DFT results

| Formula | Space group | Functional | Remark | Result | experiment |
|---|---|---|---|---|---|
| Ta5Ge | Cmmm, #65 | r2SCAN meta-GGA | - | bulk modulus 201 GPa | - |
| Mn3(PO4)2 | P21/c | r2SCAN+U and HSE06 | - | electronic permittivity 2.91; ionic permittivity 7.32; refractive index 1.71; birefringence 0.021; reflectance below the gap 0.068; electronic polarisability 14.6 Å³ per formula unit | - |
| SrCd3(CO3)4 | R32 | r2SCAN+SOC | - | r2SCAN gap with the coupling 3.77 eV | - |
| NH4AgWS4 | I-4, #82 | r2SCAN and r2SCAN+rVV10 | - | largest electrons' part of the Pockels coefficient 3.63 pm/V | - |
| KHBr2 | R-3m, #166 | r2SCAN meta-GGA | - | volume 36 Å³ per atom | - |
| BiInIrO6 | P-31c, #163 | r2SCAN meta-GGA | may be too low, without LO-TO splitting | highest phonon frequency 663 cm-1 | - |
| Li2ScGaS4 | I-4, #82 | r2SCAN meta-GGA | without LO-TO splitting | highest zone-center phonon 365 cm⁻¹ | - |
| Rb2BeAsH | P2_1/m, #11 | r2SCAN+rVV10 | - | energy above hull 61 meV/atom; cohesive energy 2.62 eV/atom; density 3.35 g/cm³ | - |
| Sc3PN | Cmcm, #63 | r2SCAN meta-GGA | - | electrons per atom (filled shells, Sc 3d) 1.8; band centre from the Fermi level (filled shells, Sc 3d) -2.25 eV; electrons per atom (filled shells, P 3p) 4.1; band centre from the Fermi level (filled shells, P 3p) -3.57 eV; electrons per atom (filled shells, N 2p) 4.2; band centre from the Fermi level (filled shells, N 2p) -4.00 eV | - |
| YScTl2Se4 | P2/m, #10 | MS1 | - | hole mass (harmonic mean over directions) 0.263 m_e | - |
| Bi2Se3 | P2_1/m, #11 | r2SCAN+SOC | The undoped crystal's own electrons and holes change the coefficient by 10 μV/K or more up to 10¹⁹ per cm³ at 600 K and up to 10²⁰ at 900 K, and the second set's often at heavier doping and lower temperature too. Those values, of which some even have their sign reversed, hang on the gap, and on giving electrons and holes the same relaxation time. r2SCAN usually makes a gap too narrow. HSE06 gives these bands a gap of 0.62 eV | undoped conductivity over relaxation time (best conducting, 300 K) 0.00043 ×10¹⁸ per Ω m s; undoped conductivity over relaxation time (best conducting, 600 K) 0.12 ×10¹⁸ per Ω m s; undoped conductivity over relaxation time (best conducting, 900 K) 1.0 ×10¹⁸ per Ω m s; undoped conductivity over relaxation time (second, 300 K) 0.00030 ×10¹⁸ per Ω m s; undoped conductivity over relaxation time (second, 600 K) 0.064 ×10¹⁸ per Ω m s; undoped conductivity over relaxation time (second, 900 K) 0.46 ×10¹⁸ per Ω m s | - |
| BeZnSe2 | P-4m2 | HSE06 hybrid DFT | - | calculated band gap 3.5 eV | - |
| amorphous Si0.54Mg0.4B0.06Ox | - | r2SCAN+rVV10 | a learned potential made the glass; this method failed its lab check; its conductivities tend to be low | Allen-Feldman thermal conductivity (600 K) 1.15 W/(m K) | - |
| AgYTe2 | I-42d, #122 | GGA-PBEsol | without LO-TO splitting | highest zone-center phonon 183 cm⁻¹ | - |
| Ca2CoTeO6 | P21/c | r2SCAN+U | - | largest atomic moment 2.62 μB; magnetisation 0.00 T; lead of parallel spins over the best other order -7 meV per magnetic atom | ordered moment 2.37 μB (for Co, at 2.2 K, by neutron diffraction, on a powder) |
| Ba3Bi4O12(411) slab | Im-3m, #229 | r2SCAN+rVV10 | - | surface energy 1.0 J/m² | - |